DFT results

tetragonal ordered Hf0.5Zr0.5Ir3 (P4/mmm, tetragonal) by DFT-r2SCAN → density of states at the Fermi energy 0.65 per eV per atom
orthorhombic ZrAu6Zn5 (Cmmm, orthorhombic) by DFT-r2SCAN → mass density 13.4 g/cm3
tetragonal Cr5Ir (P4/mmm, tetragonal) by DFT-r2SCAN → density of states at the Fermi energy 0.75 per eV per atom
hexagonal WCo7 (P-6m2, hexagonal) by DFT-r2SCAN → one-dimensional r.m.s. amplitude of vibration of tungsten atoms at 298 K 0.058 Å, one-dimensional r.m.s. amplitude of vibration of cobalt atoms at 298 K 0.066 Å
hexagonal Ti3Ir2Ga3 (P-62m, hexagonal), Ir-193 Mossbauer data by DFT-r2SCAN → chemical isomer shift of Ir relative to iridium metal 1.75 mm/s
VRh (P2/m) by DFT-PBEsol → V/N 13.2 Å3/atom [experimental value: VRh (P4/mmm): volume 13.58 Å³/atom (diffraction)]
cubic Zr3Ni6Ga2 (Im-3m, cubic) by DFT-r2SCAN → electric field gradient (EFG) Vzz at zirconium nuclei 0.12 ×10²¹ V/m², EFG asymmetry (Zr) 0.00, size of the Zr NMR quadrupolar coupling CQ 0.514 MHz, frequency of the uppermost Zr NQR line 0.154 MHz, electric field gradient (EFG) Vzz at nickel nuclei 1.75 ×10²¹ V/m², EFG asymmetry (Ni) 0.15
tetragonal BiOF(001) on top of cubic GeTe(100) by r2SCAN+rVV10 → W_sep 0.38 J m⁻², shortest distance across the interface 2.77 Å, interfacial dipole -0.02 eV
Ti2SnS4 (C2/m) by DFT-r2SCAN → theoretical band gap 0.00 eV
Cu2WTe4 (P-42m) by r2SCAN+rVV10 → exfoliation energy 21.0 meV/Å², exfoliation energy per atom 99 meV/atom, exfoliation energy E_exf referenced to a more stable stacking sequence 23.2 meV/Å²
Ta5CrMn4 (P4/mmm) by DFT-r2SCAN → Ta 5d PDOS per atom integrated over occupied states 4.0, EF-referenced center of mass of the occupied Ta 5d partial DOS -2.69 eV, Cr 3d PDOS per atom integrated over occupied states 5.2, EF-referenced center of mass of the occupied Cr 3d partial DOS -1.70 eV, Mn 3d PDOS per atom integrated over occupied states 6.0, EF-referenced center of mass of the occupied Mn 3d partial DOS -1.86 eV
HfTi2C2 (R-3m) by DFT-r2SCAN (remark: metallic, and in good metals electrons carry most of the heat) → ratio of bulk modulus to shear modulus 3.24, longitudinal speed of sound 5.52 km/s, shear sound velocity 2.58 km/s, average acoustic velocity 2.90 km/s, θD 366 K, κL,min 1.1 W/mK